Within PET-OMAD-S+D3(BJ) (machine-learned potential), a free-standing 2D crystal of monoclinic MoWSe$_{4}$ (space group C2/m) (1 monolayer) is found to have a cleavage energy of 0.89 J/m2. Within AM05, trigonal HfSiC$_{2}$ (space group P3m1) (-1% [0001] uniaxial strain) is found to have a calculated minimum direct energy gap of 1.480 eV. CeMnRu2Si2 (space group Cmmm) was studied in DFT (r2SCAN), where its site magnetic moment (max.) equals 3.17 μB, its saturation magnetic polarisation J$_{s}$ equals 0.30 T and its absolute spin polarisation at the Fermi level equals 23 %. Within DFT (r2SCAN), cubic Zn$_{2}$Fe$_{6}$C (space group Fm$\bar{3}$m) is found to have a site magnetic moment (max.) of 2.48 μB, a saturation magnetic polarisation J$_{s}$ of 1.69 T, an absolute spin polarisation at the Fermi level of 45 % and an energy change from FM to the most stable non-FM ordering of 36 meV per magnetic atom. orthorhombic ThFeTe$_{3}$ (space group Cmcm) was studied in DFT (r2SCAN), where its volume per atom equals 28.5 A^3/atom. rhombohedral CsBrCl$_{2}$ (space group R$\bar{3}$m) was studied in hybrid DFT (HSE06), where its calculated band gap equals 3.62 eV. tetragonal Co$_{2}$LuGe$_{2}$ (space group I4/mmm) was studied in DFT (PBEsol), where its electrical resistivity at 300 K equals 17.4 μΩ·cm. Within DFT-LDA, antiperovskite InSc$_{3}$N (space group Pm$\bar{3}$m) is found to have a volume per atom of 16.6 A^3/atom. As measured, it has a volume of 17.60 Å³/atom (diffraction).